compound  space group  system  theory  result  experiment
Sr2RhPt3Sn4  P-4m2  tin-119 Mössbauer spectra  r2SCAN  mean isomer shift δ with respect to CaSnO3 or SnO2 1.69 mm/s  -
GaTi3N2  P63/mmc  (10-13) facet  r2SCAN  surface energy σ 2.0 J m⁻²  -
CdZn2Te3  Cc  +1.5% biaxial strain in the (001) plane, other dimensions held  PBEsol  strain energy E_s 4.550 meV per atom; avg. in-plane stress (+ = tension) 1.575 GPa  -
GdMo16O44  P1  -  r2SCAN+U  Gd local moment 6.88 μ_B  -
Ba4Sn3O10  Cmce  -  r2SCAN  bulk modulus divided by modulus of rigidity 2.34; longitudinal elastic wave velocity (v_l) 4.70 km/s; shear wave velocity 2.45 km/s; mean sound speed 2.74 km/s; Debye characteristic temperature 322 K; minimum lattice thermal conductivity 0.83 W m-1 K-1  -
TlBiSe2  R-3m  at 300 K  r2SCAN+rVV10  lattice thermal conductivity (k_L) 1.1 W m-1 K-1; isotopically pure κ_ph 1.1 W m-1 K-1; lattice thermal conductivity of a polycrystal with 100 nm grains 0.92 W m-1 K-1; lattice thermal diffusivity α_L 0.79 mm²/s; volumetric heat capacity at constant volume 1.38 MJ/(m³ K); heat-capacity-weighted anharmonic phonon linewidth as a percentage of frequency 6.4  thermal conductivity 1.1 W/(m K) (300 K, less the electrons' part)
LaNi4CuGa2  R-3m  -  r2SCAN  5d orbital population per La atom (occupied states) 2.3; occupied La 5d band center relative to the Fermi level -1.98 eV; 4f orbital population per La atom (occupied states) 0.2; occupied La 4f band center relative to the Fermi level -1.38 eV; 3d orbital population per Ni atom (occupied states) 8.9; occupied Ni 3d band center relative to the Fermi level -1.84 eV  -
Rb3Mo2Cl9  P63/mmc  -  r2SCAN+U+rVV10 and HSE06  highest LO frequency of the IR-active modes 348 cm⁻¹  -
Y2CoF8  C2/m  -  r2SCAN+U  calculated E_g (direct) 3.91 eV  -
CaMgS2O8  P-3m1  -  HSE06+BSE  binding energy of the first direct exciton 1.181 eV; E_X (lowest bright state) 6.797 eV; refractive index at λ = 589 nm from the Bethe–Salpeter equation 1.662  -
Ba2Zn(BO3)2  C2/m  -  r2SCAN  conduction-band effective mass at 9° from the normal to the (001) plane 0.44 m₀; m_e* along b 0.45 m₀; electron mass 9° off the a-axis 0.71 m₀  -
V2F7  Imma  start: r²SCAN  G0W0 from r2SCAN  CBM spin splitting (G0W0, r²SCAN starting point) 0.22 eV; spin splitting ΔE_VBM (G₀W₀/r²SCAN) 0.92 eV  -